Simulation summary

Task: estimate the r2SCAN+D3(BJ) result for a sheet of monoclinic Hf2Sn3S9Se (Cm) (2L).
Answer: cleavage energy 0.31 J/m^2

Task: estimate the r2SCAN+U result for tetragonal iron tetrafluoride (I41/amd).
Answer: bulk modulus 63 GPa

Q: What does r2SCAN give for vanadium on the Si site complexed with P on the Si site in 4H-silicon carbide (remark: at or just beyond a band edge in HSE06)?
A: The trap level E_t − E_v (0/-) is 2.80 eV.

Task: estimate the r2SCAN result for Gd2HfN3 (P-3m1).
Answer: CIE 1976 lightness 39, a* 3, b* (CIELAB color) -24 and chroma (C*_ab) 24

Q: What does r2SCAN give for Heusler Cu2MnIn?
A: The magnetic moment is 1.01 μ_B/atom.
Experimentally, Cu2MnIn (Fm-3m) has a saturation moment per atom of 1 μB (moment per Mn).

Q: What does HSE06+SOC give for electrons in trigonal Ba3Bi2MgO9 (P-3m1)?
A: The 900 K Seebeck coefficient when doped to 1e+18 carriers per cubic centimeter is -330 uV/K, the 900 K Seebeck coefficient when doped to 1e+19 carriers per cubic centimeter is -224 uV/K and the 900 K Seebeck coefficient when doped to 1e+20 carriers per cubic centimeter is -82 uV/K.

Task: estimate the r2SCAN result for orthorhombic NaAgCdF4 (Imma).
Answer: CBM effective mass 0.55 m_e

Task: estimate the r2SCAN result for tetragonal AgInSiSe4 (I-4).
Answer: refractive index n_⊥ for polarisation normal to c 2.670 and index of refraction for c-polarized light 2.651

Q: What does r2SCAN+rVV10 give for tetragonal Cu2InGeTe4 (I-42m)?
A: The imaginary part of the dielectric constant due to interband transitions at 3 eV is 10 and the imaginary part of the dielectric constant due to interband transitions at 5 eV is 8.1.

Task: estimate the r2SCAN result for monoclinic Tl2PdF4 (C2/m).
Answer: average Tl Bader charge 0.88 e, average Pd Bader charge 1.06 e and average F Bader charge -0.70 e

Task: estimate the PBEsol+DMFT result for the (001) face of tetragonal RuNbO4 (P-421m) (11.5 Å thick film).
Answer: maximum long-time d-shell magnetic moment in the paramagnetic phase 0.596 μB, maximum equal-time d-shell moment 1.488 μB and quasiparticle mass enhancement 2.176

Q: What does HSE06 give for trigonal Ca2SnSe3 (P-3m1)?
A: The calculated E_g^dir is 1.85 eV, the calculated electronic band gap E_g with SOC included is 1.79 eV and the calculated smallest direct gap including spin–orbit coupling (SOC) is 1.79 eV.

Q: What does r2SCAN give for triclinic PbCu2TeO6 (P1)?
A: The separation of the two highest valence bands in the VBM spin channel is 0.04 eV.

Q: What does TPSS give for Heusler TiNi2Ga (Fm-3m)?
A: The average DOS within approximately ±0.2 eV of the Fermi level is 0.830 states/eV per atom and the Fermi-surface average of v_F is 2.773 10⁵ m/s.

Task: estimate the r2SCAN result for tetragonal Ca4C3 (I-4m2).
Answer: V/N 25.2 Å³/atom

Q: What does LDA give for AlSiCN (P3m1) (+2.4% biaxial strain in the (0001) plane)?
A: The E_strain is 19.05 meV per atom and the direction-averaged in-plane stress σ_ip (positive for tension) is 11.95 GPa.

Task: estimate the r2SCAN result for orthorhombic La2GaSn (Amm2).
Answer: Fermi-level DOS projected onto La 5d orbitals (per eV per La atom) 0.65, Fermi-level DOS projected onto La 4f orbitals (per eV per La atom) 0.047, Fermi-level DOS projected onto Ga 4s orbitals (per eV per Ga atom) 0.010, Fermi-level DOS projected onto Ga 4p orbitals (per eV per Ga atom) 0.19, Fermi-level DOS projected onto Sn 5s orbitals (per eV per Sn atom) 0.009 and Fermi-level DOS projected onto Sn 5p orbitals (per eV per Sn atom) 0.099

Q: What does r2SCAN shifted to the HSE06 gap give for tetragonal ScGeSbO6 (P42nm)?
A: The zero-frequency electronic refractive index is 1.96, the high-frequency dielectric constant is 3.86, the index of refraction at 589 nm is 2.00, the long-wavelength Δn is 0.097, the Δn at 589 nm is 0.100 and the reciprocal dispersive power is 40.

Task: estimate the HSE06+D3(BJ) result for I on the S site (site 1 of 3) in monoclinic TaMoS3Se (Cm) (1 in every 18 substituted) (remark: doubtful: it includes the strain energy of another functional's geometry).
Answer: ΔE_sub 0.62 eV

Task: estimate the GW (G0W0@r2SCAN) result for tetragonal AgZn2GaO4 (I-42m).
Answer: Z_VBM 0.73 and CBM quasiparticle weight Z 0.80

Q: What does r2SCAN give for Pb4GdSb3O13 (R3m)?
A: The Pb 6s PDOS per atom integrated over occupied states is 1.8, the VBM-referenced center of mass of the occupied Pb 6s partial DOS is -5.51 eV, the Pb 6p PDOS per atom integrated over occupied states is 1.0, the VBM-referenced center of mass of the occupied Pb 6p partial DOS is -2.91 eV, the Gd 5d PDOS per atom integrated over occupied states is 1.2 and the VBM-referenced center of mass of the occupied Gd 5d partial DOS is -3.05 eV.

Q: What does r2SCAN give for tetragonal LaPt2Al9 (I41/amd)?
A: The unscreened Drude plasma energy is 3.42 eV, the unscreened plasma energy (minimum over polarisation directions) is 2.52 eV, the lowest plasmon energy is 15.84 eV, the localised surface plasmon Q factor (−ε_1/ε_2) for 633 nm light is 0.25, the opaque-surface solar absorptance α_sol is 33 % and the visible light transmittance of a 10 nm film is 16 %.

Q: What does r2SCAN give for cubic Ti6Pt7Al16 (Fm-3m)?
A: The average DOS within approximately ±0.4 eV of the Fermi level is 0.293 states/eV per atom.

Task: estimate the r2SCAN+rVV10 result for rhombohedral ordered SrTe0.5Se0.5 (R-3m).
Answer: root-mean-square displacement of Sr along one axis at 0 K 0.044 Å, root-mean-square displacement of Te along one axis at 0 K 0.040 Å and root-mean-square displacement of Se along one axis at 0 K 0.045 Å

Task: estimate the r2SCAN result for hexagonal HfPtIn (P-62m).
Answer: formation energy per atom -0.85 eV/atom

Task: estimate the MACE-MPA-0 (machine-learned potential) result for NbCu5 (Cmmm).
Answer: modulus of rigidity (Hill average) 34.75 GPa, VRH Young's modulus 97.10 GPa, Poisson's ratio (Voigt–Reuss–Hill average) 0.397, isotropic aggregate V_P 4.847 km s⁻¹, polycrystalline shear wave velocity 2.003 km s⁻¹ and elastic Debye temperature θ_D 286.1 K

Q: What does r2SCAN+SOC give for Sr3Al2Ge4 (C2/m) (remark: The undoped crystal's own electrons and holes change the coefficient by 10 μV/K or more up to 10¹⁹ per cm³ at 300 K, up to 10²⁰ at 600 K and up to 10²⁰ at 900 K, and the second set's often at heavier doping and lower temperature too. Those values, of which some even have their sign reversed, hang on the overlap, and on giving electrons and holes the same relaxation time. r2SCAN can close a real gap. HSE06 gives these bands no gap)?
A: The intrinsic thermopower at 300 K with a scattering rate proportional to the density of states is 0 uV/K, the intrinsic thermopower at 600 K with a scattering rate proportional to the density of states is -20 uV/K and the intrinsic thermopower at 900 K with a scattering rate proportional to the density of states is -23 uV/K.

Q: What does r2SCAN+rVV10 give for triclinic C30H28O4S4 (P-1)?
A: The C 2p PDOS per atom integrated over occupied states is 2.8, the VBM-referenced center of mass of the occupied C 2p partial DOS is -5.12 eV, the H 1s PDOS per atom integrated over occupied states is 0.7, the VBM-referenced center of mass of the occupied H 1s partial DOS is -5.64 eV, the O 2p PDOS per atom integrated over occupied states is 4.4 and the VBM-referenced center of mass of the occupied O 2p partial DOS is -5.02 eV.

Q: What does AK13 give for monoclinic ZrSn2S3Se3 (Cm)?
A: The CBM effective mass is 1.12 m_e.

Task: estimate the r2SCAN result for orthorhombic Mg6AlSn (Amm2).
Answer: EFG V_zz (Al) 1.56 ×10²¹ V/m², electric field gradient asymmetry η at the aluminum nucleus 0.08, magnitude of C_Q(Al) 5.53 MHz, position of the highest-frequency peak in the aluminum NQR spectrum 1.66 MHz, EFG V_zz (Sn) 3.44 ×10²¹ V/m² and electric field gradient asymmetry η at the tin nucleus 0.82

Q: What does r2SCAN give for rhombohedral Sc6VO12 (R-3)?
A: The avg. Bader vol. (Sc) is 8.4 Å^3, the avg. Bader vol. (V) is 6.2 Å^3 and the avg. Bader vol. (O) is 12.8 Å^3.

Q: What does r2SCAN give for monoclinic zirconium oxide (P21/c)?
A: The crystallographic density D_x is 5.78 g/cc, the decomposition energy ΔE_d (compound minus competing phases) is -364 meV per atom and the E_coh is 7.53 eV/atom.
When it is measured, the density is 5.83 g/cm³ (monoclinic, theoretical (fully dense)) and the cohesive energy is 7.63 eV per atom (monoclinic, atomization enthalpy at 298 K, thermochemical cycle).